Experimentally, unstrained RuAl (Pm-3m) has a band gap of 0 eV (metallic, no gap). According to HISS, CsCl-type ruthenium monoaluminide (+1.5% shear strain between [001] and [110]) has a calculated band-gap energy of 0.00 eV. At the HSE06+D3 level, hexagonal B2Cl3I3 in P-6 (at 1 GPa) shows a calculated band-gap energy of 3.51 eV.